Calculated properties

[DFT (PBEsol)] wurtzite AlN: electron effective mass = 0.30 electron masses
[revPBE] Ta2VWC2 (P3m1): formation energy = -0.5 eV per atom
[PBE+U] Co3O5 (P-1): theoretical least direct gap = 0.65 eV
[DFT (PBEsol)] zinc-blende GaAs (F-43m), +1.5% biaxial strain in the (111) plane (remark: doubtful: the gap is so narrow that the bands may be crossed or inverted): theoretical smallest direct gap = 0.145 eV; vs measured: unstrained GaAs (zincblende, F-43m): band gap 1.43 eV
[r2SCAN+D3(BJ)] 2H-SnS2 (P-3m1), +2% biaxial strain in the (0001) plane: electron effective mass = 0.44 electron masses
[DFT (PBEsol)] antifluorite Li2S, +1.2% biaxial strain in the (111) plane: volume = 15 Å³ per atom; vs measured: unstrained Li2S (Fm-3m): volume 15.62 Å³/atom (diffraction)
[WC] CuAl2 (P4/mmm): volume = 16 Å³ per atom; vs measured: CuAl2 (I4/mcm): volume 14.96 Å³/atom (diffraction)
[r2SCAN+U] VTiCs2Br6 (P-3m1) (remark: the magnetic order is undecided): magnetic moment = 0.0 μB per atom
[PBE+D3(BJ)] 3C-SiC (F-43m): volume = 10 Å³ per atom; vs measured: volume 10.35 Å³/atom (diffraction)
[DFT (PBEsol)] zincblende MgSe: theoretical band gap = 2.5 eV; vs measured: band gap 4.0 eV (zincblende)
[DFT (PBE)] NiAs-type IrSn (P63/mmc), +1.6% biaxial strain in the (0001) plane: density of states within about 0.2 eV of the Fermi level = 0.474 states/eV per atom, mean Fermi velocity = 6.719 10⁵ m/s, energy relative to the unstrained cell = 6.706 meV/atom, mean in-plane stress, positive in tension = 3.487 GPa
[r2SCAN+rVV10] MnS (P6_3/mmc): largest altermagnetic splitting = 0.87 eV, mean altermagnetic splitting = 0.211 eV, lead of the best altermagnetic order over the best other = 63.4 meV per magnetic atom
[r2SCAN meta-GGA] GaZn2CuS4 (Pmn2_1), temperature: 300: lattice thermal conductivity in its best direction at 300 K by the Boltzmann equation in r2SCAN = 15.57 W/(m K), mean lattice thermal conductivity with one isotope of each element at 300 K by the Boltzmann equation in r2SCAN = 15.23 W/(m K), share of the heat-carrying phonons' scattering that is by four-phonon collisions at 300 K by the Boltzmann equation in r2SCAN = 14 %, free path beyond which half of the heat is carried at 300 K by the Boltzmann equation in r2SCAN = 322.2 nm
[optB88-vdW] monoclinic HfO2 (P21/c), (010) surface, 7.7 Å film: theoretical smallest direct gap = 2.112 eV; vs measured: bulk HfO2 (monoclinic, P21/c): smallest direct gap 5.61 eV (powder, 300 K, diffuse reflectance)
[DFT (PBE)] rhombohedral Al4C3 (R-3m): hole mass (harmonic mean over directions) = 0.712 m_e
[PET-OMAD-S (machine-learned potential)] Rb3As (P63/mmc): shear modulus (Hill average) = 5.00 GPa, Young's modulus (Hill average) = 13.03 GPa, elastic constant C11 = 18.23 GPa, elastic constant C12 = 10.62 GPa, elastic constant C13 = 3.69 GPa, elastic constant C33 = 26.32 GPa